According to PBEsol, In2B2AsP3 (space group P3m1, no. 156) has a calculated band gap of 0.00 eV.
At the r2SCAN level, the (001) Bi2In2Au3 surface (space group C2/m, no. 12) (11.5 Å film) shows a calculated band gap of 0.00 eV.
At the HSE12 level, SrMg2As2 (space group C2/m) shows a calculated band gap of 2.16 eV.
At the WC level, ordered AlAs0.4Sb0.6 (space group R3m, no. 160) shows a calculated band gap of 0.46 eV.
At the B3PW91 level, C10H8 (space group P21/c, no. 14) (at 0.5 GPa) shows a calculated band gap of 4.22 eV. Experiment gives C10H8 (P21/c) at ambient pressure an optical gap of 3.9 eV (lowest singlet exciton).
According to HSE06, Nb6Li3O11 (space group P-3m1, no. 164) has a calculated band gap of 0.20 eV.
According to r2SCAN50, ZnAl2SnAs4 (space group I-42m) has a calculated band gap of 3.74 eV.
At the PBEsol level, cubic perovskite SrSiO3 (at 15 GPa) shows a calculated band gap of 3.87 eV.
According to LDA, Cu3N (space group Pm-3m) (+0.8% biaxial strain in the (110) plane) has a calculated band gap of 0.00 eV. When unstrained Cu3N (anti-ReO3, Pm-3m) is measured, the optical gap is 1.92 eV (UV-vis absorption).
According to CAM-B3LYP, AgPd(IO3)3 (space group P-1) (on the r2SCAN structure) has a calculated band gap of 6.56 eV.
According to HSE06, CuYO2 (space group C2/m) has a calculated band gap of 3.98 eV. When CuYO2 (phase not stated) is measured, the optical gap is 3.5 eV.
According to HSE06, OsScO4 (space group P21/c, no. 14) has a calculated band gap of 2.11 eV.
At the HSE06 level, CdNaRbO2 (space group C2/m, no. 12) shows a calculated band gap of 2.55 eV.
At the HSE06 level, Zn8N3H8O2F11 (space group P1, no. 1) shows a calculated band gap of 4.96 eV.
At the r2SCAN level, SrGeO4H2 (space group I-42d, no. 122) shows a calculated band gap of 4.98 eV.
At the HSE06 level, BiGdO2Br2 (space group P4mm, no. 99) shows a calculated band gap of 3.33 eV.